Computed values

| Compound | Space group | System | measured | Theory | Volume [Å³ per atom] |
|---|---|---|---|---|---|
| Ga2SbAs | P3m1 | 3 + 3 superlattice | - | r2SCAN | 25.8 |
| Y₃AlSb₄ | P3m1 | non-spin-polarized | - | r²SCAN+rVV10 | 29.5 |
| MgZn₂O₃ | P3m1 | at 20 gigapascals | - | r2SCAN | 10.6 |
| CsK2InBr6 | R3 | - | - | r²SCAN+rVV10 | 38.8 |
| RhPd₂Pt₆ | C2/m | - | - | r2SCAN | 15.2 |
| Na2BaCuGaSi3 | Pmn21 | - | - | r2SCAN | 23.5 |
| Sr₃GaO₂ | Pmmn | - | - | r2SCAN | 21.3 |
| BaLa27As26 | Pm-3m | - | - | r²SCAN+rVV10 | 26.1 |
| T′-La₂CuO₄ | - | - | La2CuO4 (Cmce): volume 13.58 Å³/atom (diffraction) | mBEEF | 14.4 |
| Fe₂Pd₃Ni₃ | Pmmm | (001) plane strained biaxially by -2% | - | EAM (force field) | 12.6 |
| BaSrBiInO6 | F-43m | - | - | r2SCAN | 14.8 |
| NiAs-type SnCu | P63/mmc | -1.2% biaxial strain in the (10-10) plane | unstrained SnCu (P63/mmc): volume 19.33 Å³/atom (diffraction) | HSE03 | 18.8 |
| SiC4 | Pn-3m | - | - | r2SCAN | 17.6 |
| SrMgAg2 | P63/mmc | - | - | MS2 | 25.7 |
| FeTiO₃ | Cc | - | FeTiO3 (R-3): volume 10.53 Å³/atom (diffraction) | r²SCAN+U | 10.5 |
| MgAl2Si2 | P-3m1 | - | - | HSE06 | 19.0 |